| Compound | Space group | Case | experimental value | Theory | Remark | Result |
|---|---|---|---|---|---|---|
| PuPdPt2 | P4/mmm, tetragonal | - | - | r2SCAN | - | Pt–Pt nearest-neighbor distance 2.92 angstrom; NN Pu–Pd separation 2.92 angstrom |
| BaNiLiGa | R3m | - | - | HSE06 | without LO-TO splitting | highest optical phonon frequency at Γ 394 1/cm |
| La6TeBr8 | R-3, rhombohedral | - | - | r2SCAN+rVV10 | - | La 5d orbital occupancy per atom 2.1; normalized first moment of the occupied La 5d projected density of states about E_F -3.15 eV; La 4f orbital occupancy per atom 0.2; normalized first moment of the occupied La 4f projected density of states about E_F -2.01 eV; Te 5s orbital occupancy per atom 1.5; normalized first moment of the occupied Te 5s projected density of states about E_F -12.39 eV |
| CsGaCdBr6 | P312, trigonal | - | - | MACE-MPA-0 (machine-learned potential) | - | lowest q = 0 optical phonon frequency ν_opt (minus sign if imaginary) 26.78 1/cm |
| Y2GeO5 | Cmc21, orthorhombic | +1% equibiaxial strain in (001) | unstrained Y2GeO5 (C2/c): volume = 14.09 Å³/atom (300 K, diffraction) | PBEsol | - | V/N 13.4 Å^3/atom |
| Ca2NiCuAs2 | P-6m2 | - | - | r2SCAN | - | volume-specific absorption cross-section σ_abs/V of a small sphere in H₂O (400–700 nm) 17 μm²/μm³; volume-specific absorption cross-section σ_abs/V of a small sphere in H₂O (700–1350 nm) 11 μm²/μm³ |
| NaSnP | P-3m1 | - | NaSnP (P63mc): band gap = 0.95 eV (powder, diffuse reflectance) | HSE06 | - | calculated E_g 1.11 eV |
| rutile GeO2 | - | Cu substitutional on Ge, 1/8 substitution | - | r2SCAN | doubtful | energy of substitution 5.36 eV |
| Y4RhAl | F-43m, cubic | - | - | r2SCAN | - | largest phonon frequency in the Brillouin zone 241 1/cm; phonon band center 131 1/cm; equivalent Debye temperature for the first phonon frequency moment 252 K; largest phonon band gap 29 1/cm; ZPVE 24.4 meV atom⁻¹; c_v at 298 K 0.297 J/(g K) |
| orthorhombic perovskite KNbO3 | - | [001]–[100] shear strain: +1.12% | - | HSE06 | - | calculated direct band gap 4.457 eV |
| TaNiRhGa | I-4m2 | - | - | r2SCAN | - | total magnetic moment per atom 0.26 μB per atom |
| PrAu3Al7 | R-3c, rhombohedral | - | - | r2SCAN | - | electron–phonon mass-enhancement parameter λ 0.19; Σλ_ν/λ for the three lowest phonon branches (ν = 1–3) 10 %; critical temperature for superconductivity with the 4f electrons treated as nonmagnetic 0.00 K; superconducting transition temperature from an anisotropic calculation without 4f moments 0.00 K; renormalized Sommerfeld coefficient γ_0(1 + λ_ep) 5.5 mJ/(K² mol of formula units); DOS at E_F summed over both spin channels 0.18 per eV per atom |
| ScSi2 | C2/m, monoclinic | - | - | r2SCAN | - | elastic stiffness C44 50.7 GPa; elastic stiffness C55 63.5 GPa; elastic stiffness C66 77.2 GPa; elastic stiffness C15 -11.8 GPa; elastic stiffness C25 0.6 GPa; elastic stiffness C35 -23.5 GPa |
| Ba12Rh5Ag | C2/m, monoclinic | - | - | r2SCAN+rVV10 | - | Bader partial charge averaged over Ba sites 0.82 e; Bader partial charge averaged over Rh sites -1.72 e; Bader partial charge averaged over Ag sites -1.28 e |
| CrSnO2 | R-3m, rhombohedral | neutral missing Sn atom, periodic cell with 28 atoms | - | r2SCAN | - | electronic DOS in a window of about ±0.4 eV centered on the Fermi energy 0.154 states/eV per atom; degree of spin polarisation around E_F 39.28 %; total spin magnetic moment of the cell 20.88 μ_B; maximum site-projected spin moment 2.628 μ_B |
| Ca4MgAg5 | P4/mmm, tetragonal | - | - | r2SCAN | - | product of resistivity and electron mean free path along the least favourable axis 12.1 ×10⁻¹⁶ Ω m² |